Q: What does r2SCAN+rVV10 give for Tl3BiSe3 [R3m]?
A: The mass per unit volume is 8.25 g/cm³, the energy relative to the most stable decomposition products is 59 meV/atom and the cohesive energy is 2.95 eV atom⁻¹.

Q: What does PET-OMat-S+D3(BJ) (machine-learned potential) give for delafossite copper(I) gallium oxide (+2.4% uniaxial strain along [0001])?
A: The atomic volume is 11.2 Å3/atom.
Experimentally, unstrained CuGaO2 (R-3m) has a volume of 11.32 Å³/atom (diffraction).

Q: What does GGA-PBE give for InRhSm<sub>2</sub> [Fm-3m, cubic]?
A: The mass per unit volume is 8.65 g/cm³, the energy relative to the most stable decomposition products is 141 meV/atom and the density of states at the Fermi level is 0.58 per eV per atom.

Task: estimate the r²SCAN result for Sn4NdAs5 [#166].
Answer: mass per unit volume 6.64 g/cm³, energy relative to the most stable decomposition products 83 meV/atom and density of states at the Fermi level 0.19 per eV per atom

Task: estimate the evGW0 result for SnRbF<sub>3</sub> [P2<sub>1</sub>/m, monoclinic].
Answer: calculated electronic band gap 6.30 eV

Q: What does r2SCAN+D3(BJ) give for defect chalcopyrite zinc indium telluride (remark: doubtful: it includes the strain energy of another functional's geometry)?
A: The ΔE<sub>f</sub> is -0.47 eV atom⁻¹.

Task: estimate the GGA-PBEsol result for Tl [P63/mmc].
Answer: lowest zone-centre optic mode frequency (negative when imaginary) 33.75 1/cm

Q: What does r²SCAN give for CuZnO2 [I-42d]?
A: The magnetic moment per atom is 0.25 μB per atom.

Task: estimate the HSE06, on the structure from r2SCAN+U result for V<sub>3</sub>Be<sub>2</sub>F<sub>13</sub> [R-3m, rhombohedral].
Answer: HSE06 electronic dielectric constant 1.71

Task: estimate the HSEsol result for caesium silver indium bromide (Cs<sub>2</sub>AgInBr<sub>6</sub>) [P4/mmm, tetragonal].
Answer: atomic volume 33.0 Å3/atom

Q: What does r²SCAN give for Cu<sub>2</sub>LuGdGe<sub>2</sub> [Pmn2<sub>1</sub>, orthorhombic]?
A: The maximum local magnetic moment is 7.05 Bohr magnetons, the saturation magnetization is 0.74 T, the magnitude of the spin polarisation P at the Fermi energy is 54 % and the energy of the lowest non-ferromagnetic order relative to the ferromagnetic state is 3 meV per magnetic atom.

Task: estimate the GGA-PBEsol result for AuScGe [P6<sub>3</sub>mc, hexagonal] (-1.5% biaxial strain in the (0001) plane).
Answer: unit-cell edge length a 4.245 Å, unit-cell parameter c 6.871 Å, mass per unit volume 9.741 g/cm³, average nearest-neighbor distance 2.632 Å, shortest bond length from Ge to its first coordination sphere 2.545 Å and longest Ge–X distance (X = first-shell neighbor) 3.196 Å
When unstrained AuScGe (P63mc) is measured, a = 4.308 Å (Guinier powder X-ray diffraction).

Task: estimate the r2SCAN+rVV10 result for Ge2OsI6 [#12].
Answer: ΔE<sub>f</sub> -0.13 eV atom⁻¹

Task: estimate the PET-OMAD-S (machine-learned potential) result for InAl<sub>3</sub>Sb<sub>4</sub> [P-43m, cubic].
Answer: bulk modulus B<sub>0</sub> 49 GPa

Task: estimate the WC result for ε-zirconium(II) hydride.
Answer: basal-plane ρλ 20.27 10⁻¹⁶ Ω m² and ρ<sub>0λ</sub> along c 17.77 10⁻¹⁶ Ω m²

Q: What does G0W0@r2SCAN (with r2SCAN's spin-orbit coupling added) give for Hg<sub>3</sub>O<sub>2</sub>Cl<sub>2</sub> [P2<sub>1</sub>/c, monoclinic]?
A: The calculated min. direct gap (G0W0, incl. SOC) is 1.37 eV and the smallest vertical gap minus band gap by single-shot GW including spin-orbit effects is 0.03 eV.

Q: What does PBE+D3(BJ) give for an atomically thin sheet of Ga<sub>5</sub>InTe<sub>6</sub> [Cm, monoclinic] (2 layers)?
A: The energy of cleavage is 0.32 J/m2.

Q: What does r2SCAN+rVV10 give for Cs<sub>3</sub>TeCl [P6<sub>3</sub>/mmc, hexagonal]?
A: The mass per unit volume is 4.30 g/cm³, the energy relative to the most stable decomposition products is 40 meV/atom and the cohesive energy is 2.88 eV atom⁻¹.

Task: estimate the rev-vdW-DF2 result for an atomically thin sheet of PbBrI [R3m, rhombohedral] (1 layer).
Answer: energy of cleavage 0.18 J/m2

Task: estimate the r2SCAN+rVV10 result for Ag<sub>3</sub>YCl<sub>6</sub> [R-3, rhombohedral].
Answer: mass per unit volume 4.31 g/cm³, energy relative to the most stable decomposition products 22 meV/atom and cohesive energy 3.63 eV atom⁻¹

Task: estimate the MACE-MPA-0 (machine-learned potential) result for strontium digermanide (SrGe<sub>2</sub>) [P6/mmm, hexagonal].
Answer: atomic volume 26.7 Å3/atom
When SrGe2 (P-3m1) is measured, the volume is 25.11 Å³/atom (diffraction).

Task: estimate the r2SCAN+rVV10 result for beryllium diboride (BeB<sub>2</sub>) [Cmcm, orthorhombic].
Answer: magnetic moment per atom 0.00 μB per atom

Task: estimate the r²SCAN result for SnIn<sub>6</sub>Ca [Fm-3m, cubic].
Answer: solar absorptance of a flat surface 13 %, plasmonic FOM (−Re ε/Im ε) at 633 nm 1.83, 633 nm reflectivity 86 %, visible light transmittance of a film 10 nm thick 16 %, ΔR between polarizations at 633 nm 0 points and ⟨ε<sub>2</sub>^inter⟩ (λ = 800–2500 nm) 93.2

Q: What does PBEsol+D3 give for fluorite-type barium dichloride?
A: The electron effective mass m* is 0.38 mₑ.